Calculations on Ti3Co4Ge4 (titanium cobalt germanide) [Immm, orthorhombic] with r²SCAN yield a largest sphere-integrated spin magnetic moment of 1.00 μ_B and a min E(other magnetic orders) − min E(altermagnetic orders) of -26 meV per magnetic atom.
With r²SCAN, we obtain for La3CoSn3 intermetallic [C2/m, monoclinic] a largest sphere-integrated spin magnetic moment of 1.83 μ_B.
Calculations on copper difluoride [Pbcn, orthorhombic] with r2SCAN+U yield a largest sphere-integrated spin magnetic moment of 0.80 μ_B and a min E(other magnetic orders) − min E(altermagnetic orders) of -1.9 meV per magnetic atom. Experiment gives CuF2 (monoclinic distorted rutile, P21/c) an ordered moment of 0.75 μB (for Cu, neutron powder diffraction).
Calculations on TlMnF6 [P-1] with r2SCAN+U yield a largest sphere-integrated spin magnetic moment of 3.29 μ_B.
Calculations on Na3Cd2FeO6 (sodium cadmium iron oxide) [C2/m, monoclinic] with r2SCAN+U yield a largest sphere-integrated spin magnetic moment of 2.96 μ_B.
Calculations on Zr2Mn intermetallic [P-3m1, trigonal] with r²SCAN yield a largest sphere-integrated spin magnetic moment of 3.79 μ_B.
With r²SCAN, we obtain for Cr3GeN [P-421m, tetragonal] a largest sphere-integrated spin magnetic moment of 2.51 μ_B and a min E(other magnetic orders) − min E(altermagnetic orders) of -117 meV per magnetic atom.
Calculations on Sr3RhO6 (strontium rhodium oxide) [C2/m, monoclinic] with r²SCAN yield a largest sphere-integrated spin magnetic moment of 1.30 μ_B.
Calculations on Zr2TiGa2 intermetallic [P4/mbm, tetragonal] with r²SCAN yield a largest sphere-integrated spin magnetic moment of 1.27 μ_B and a min E(other magnetic orders) − min E(altermagnetic orders) of -90 meV per magnetic atom.
Calculations on K3BiPu2Te6 [C2/m] with r2SCAN+rVV10 yield a largest sphere-integrated spin magnetic moment of 4.97 μ_B.
With r²SCAN, we obtain for Ni5Sb [Cmme] a largest sphere-integrated spin magnetic moment of 0.57 μ_B.
With r2SCAN+rVV10, we obtain for RuOBr2 [Immm, orthorhombic] a largest sphere-integrated spin magnetic moment of 0.59 μ_B.
With r²SCAN, we obtain for V2Pt [Fmmm] a largest sphere-integrated spin magnetic moment of 0.67 μ_B.
With r²SCAN, we obtain for FeNi3Al4 intermetallic [P4/mmm, tetragonal] a largest sphere-integrated spin magnetic moment of 2.30 μ_B.
Calculations on iron(II) metasilicate [Pbca, orthorhombic] with r2SCAN+U yield a largest sphere-integrated spin magnetic moment of 3.48 μ_B and a min E(other magnetic orders) − min E(altermagnetic orders) of -0.7 meV per magnetic atom.
With r2SCAN+rVV10, we obtain for Gd3BiO4I4 [Amm2, orthorhombic] a largest sphere-integrated spin magnetic moment of 6.86 μ_B.
With r²SCAN, we obtain for ScFeRu4Ga2 intermetallic [P4/mmm, tetragonal] a largest sphere-integrated spin magnetic moment of 2.86 μ_B.
With r2SCAN+U, we obtain for Co2FeF6 (cobalt iron fluoride) [P42/mnm, tetragonal] a largest sphere-integrated spin magnetic moment of 3.46 μ_B, a mean spin splitting ⟨ΔE_s⟩ of the filled bands (topmost 1 eV) of 0.011 eV, a mean spin-splitting energy over the first 1 eV of the unoccupied bands of 0.010 eV and a min E(other magnetic orders) − min E(altermagnetic orders) of 2.4 meV per magnetic atom.
Calculations on CsNpBr6 [P-31c] with r2SCAN+U yield a largest sphere-integrated spin magnetic moment of 2.50 μ_B and a min E(other magnetic orders) − min E(altermagnetic orders) of -3.9 meV per magnetic atom.
Calculations on TiCoZn intermetallic [Cmcm, orthorhombic] with r²SCAN yield a largest sphere-integrated spin magnetic moment of 0.72 μ_B.
Calculations on SrCaCu(PO4)2 [P-1, triclinic] with r2SCAN+U yield a largest sphere-integrated spin magnetic moment of 0.73 μ_B.
With r²SCAN, we obtain for YNbGe (yttrium niobium germanide) [I4/mmm, tetragonal] a largest sphere-integrated spin magnetic moment of 0.19 μ_B.
With r2SCAN+U, we obtain for Li2Ni3(P2O7)2 [P21/c, monoclinic] a largest sphere-integrated spin magnetic moment of 1.74 μ_B, a mean spin splitting ⟨ΔE_s⟩ of the filled bands (topmost 1 eV) of 0.017 eV, a mean spin-splitting energy over the first 1 eV of the unoccupied bands of 0.009 eV and a min E(other magnetic orders) − min E(altermagnetic orders) of 0.9 meV per magnetic atom.
With r²SCAN, we obtain for VCoNi2 intermetallic [Amm2, orthorhombic] a largest sphere-integrated spin magnetic moment of 1.34 μ_B and a min E(other magnetic orders) − min E(altermagnetic orders) of -41 meV per magnetic atom.